DFT results

We ran MS-B86bl on Hf2WAl2Ga intermetallic (space group C2/m, no. 12) (shear strain of +6.75% between the [001] and [010] directions) and found that its density of states within about 0.2 eV of the Fermi energy is 0.623 states/eV per atom.

When a Sr-for-Ba substitution in barium lead tin oxide BaPbSn2O6 (space group Pmm2, no. 25) (1 out of 4) is calculated with vdW-DF2 (remark: doubtful: it includes the strain energy of another functional's geometry), the ΔE_sub is 0.0 eV.

When VCrLaCaO6 (space group Pc, no. 7) is calculated with hybrid DFT (HSE06), the theoretical band gap E_g is 2.8 eV.

When a random mixed crystal of PtxW1−xSe2 (x = 0.762) (space group P-3m1, no. 164) is calculated with r²SCAN+rVV10, the ⟨d_NN(Pt–Se)⟩ is 2.52 angstrom and the ⟨d_NN(W–Se)⟩ is 2.57 angstrom.

When cadmium sulfide (space group P63mc, no. 186) (temperature: 300 K) is calculated with r²SCAN+rVV10, the median MFP of heat-carrying phonons is 110 nm, the median heat-carrier speed is 1.8 km s⁻¹ and the median τ of heat-carrying phonons is 52 ps.

We ran DFT (r2SCAN) on the iron aluminum silicide Fe6AlSi (space group P4/mmm, no. 123) and found that its local magnetic moment on Al is -0.12 Bohr magnetons and its local magnetic moment on Si is -0.09 Bohr magnetons.

When a Li-for-Sr substitution in aragonite-type strontium carbonate is calculated with DD-RSH-CAM (remark: further charges may be stable), the E(0/-1) - E_VBM is 2.56 eV and the E_CBM - E(0/-1) is 6.86 eV.

When NiV (space group Pm-3m) is calculated with vdW-DF2, the total magnetic moment per atom is 0.6 μB per atom.

When V4WMn3 intermetallic (space group P4/mmm, no. 123) is calculated with DFT (r2SCAN), the orbital-resolved DOS at E_F for V 3d (eV⁻¹ per V atom) is 0.38, the orbital-resolved DOS at E_F for W 5d (eV⁻¹ per W atom) is 0.24 and the orbital-resolved DOS at E_F for Mn 3d (eV⁻¹ per Mn atom) is 0.28.

We ran DFT (PBEsol) on nickeline (nickel arsenide) (space group P63/mmc, no. 194) (biaxially strained by +3% in the (10-10) plane) and found that its lowest zone-centre optic mode frequency (negative when imaginary) is 107.1 cm^-1.

When SrCaZnBi2 intermetallic (space group Cmc21, no. 36) is calculated with r²SCAN+rVV10, the bulk modulus is 38 GPa.

When the potassium silver manganese bromide KAgMnBr6 (space group P312, no. 149) is calculated with hybrid DFT (HSE06), the theoretical band gap E_g is 0.6 eV.

We ran MACE-MPA-0 (machine-learned potential) on the (11-20) facet of Cd2PbSTe2 (space group P3m1, no. 156) (4.7 Å thick film) and found that its surface energy per unit area is 0.1 J/m2.

We ran DFT (r2SCAN) on Hf3IrSi3 (space group C2/m) and found that its E_form is -0.9 eV per atom.

We ran DFT (r2SCAN) on Mg2Na3P5O16 (space group P2/c, no. 13) (remark: without LO-TO splitting) and found that its highest-frequency Γ mode without LO–TO splitting is 1299 cm^-1.

When PbCdS2 (space group P3m1) is calculated with DFT (PBEsol) (remark: doubtful), the harmonic mean of the directional hole effective masses is 0.729 m₀.

We ran DFT (r2SCAN) on DyTaO4 (space group P2/c) and found that its tantalum electric field gradient (V_zz) is -30.0 ×10²¹ V/m², its electric field gradient asymmetry η at the tantalum nucleus is 0.22, its size of the Ta NMR quadrupolar coupling C_Q is 2297 MHz and its highest zero-field quadrupole resonance frequency of the Ta nuclei is 490 MHz.

When chromium sulfide bromide (space group P-3m1, no. 164) is calculated with r²SCAN+rVV10, the shear modulus G is 21 GPa and the elastic modulus is 53 GPa.

We ran DFT (PBEsol) on TlAsH4 (space group C2, no. 5) and found that its ⟨d⟩ from the Tl site to its 6 NNs is 2.667 angstrom.

When Li2GeF6 (space group P321) (at 300 K) is calculated with DFT (r2SCAN), the lattice thermal conductivity (k_L) is 2.3 W/(m K), the monoisotopic lattice thermal conductivity is 2.3 W/(m K), the lattice thermal conductivity at a grain size of 100 nm is 2.0 W/(m K), the phonon thermal diffusivity is 0.70 mm²/s, the isochoric heat capacity Cv is 3.21 MJ/(m³ K) and the heat-capacity-weighted anharmonic linewidth (% of frequency) is 6.0.

We ran GW (G₀W₀@r²SCAN) on Ca3Al3NbSi2O14 (space group P321) and found that its theoretical band gap E_g is 6.7 eV.

Measurements on BaO (Fm-3m) find a highest zone-centre phonon of 146 cm⁻¹ (infrared TO mode). We ran DFT (r2SCAN) on B1 barium oxide (remark: without LO-TO splitting) and found that its highest-frequency Γ mode without LO–TO splitting is 103 cm^-1.

When ErPtZn (space group Pnma) is calculated with DFT (r2SCAN), the average QTAIM atomic volume of Er is 15.3 Å3, the average QTAIM atomic volume of Pt is 26.3 Å3 and the average QTAIM atomic volume of Zn is 14.9 Å3.

We ran r²SCAN with HSE06 band edges on a F-for-Se substitution in ternary skutterudite Rh2Ge3Se3 (space group R-3, no. 148) (Wyckoff position 18f (0.02, 0.19, 0.33), at the chemical potential limit most favorable to the defect) and found that its energy of defect formation with the Fermi level at the gap centre is 1.80 eV.

When InGa2Al3P6 (space group P3m1) is calculated with DFT (r2SCAN), the E_form is -0.6 eV per atom.

When the (110) facet of cadmium tin selenide CdSn3Se4 (space group P4/mmm, no. 123) (8.8 Å thick film) is calculated with hybrid DFT (HSE06), the theoretical band gap E_g is 0.3 eV.

When the vanadium gallium silicide V6GaSi (space group Amm2, no. 38) is calculated with DFT (r2SCAN), the E_form is -0.3 eV per atom.

We ran DFT (r2SCAN) on the strontium platinum telluride SrPtTe (space group I41md, no. 109) and found that its density of states within about 0.2 eV of the Fermi energy is 0.173 states/eV per atom.

When the holmium indium selenide HoInSe2 (space group R-3m, no. 166) is calculated with PET-OMat-S (machine-learned potential), the E_form is -1.3 eV per atom.

We ran r²SCAN+rVV10 on Te0.67Ge0.23In0.1 glass (remark: a learned potential made the glass) and found that its gravimetric density is 5.538 g/cm3, its Young's modulus E is 23.809 GPa, its CN_avg is 2.837, its average bond length is 2.757 angstrom and its formation energy E_f is -0.031 eV per atom.

When GaAs on Ge(001) with Sn incorporated on Ge sites at the interface (1.55 x 10^14 cm^-2) is calculated with hybrid DFT (HSE06), the ΔE vs. main interface site (Ge site, Ge interior) is 0.19 eV and the site energy w.r.t. the main interface site (substitutional, 1st Ge atomic layer) is 0.00 eV.

We ran rigid-ion Morse (force field) on the strontium titanium tin oxide Sr3Ti2SnO9 (space group P-3m1, no. 164) (uniaxial strain ε = -1.2% along [11-20]) and found that its strain energy is 1.411 meV atom⁻¹ and its uniaxial tensile stress (negative in compression) is -3.031 GPa.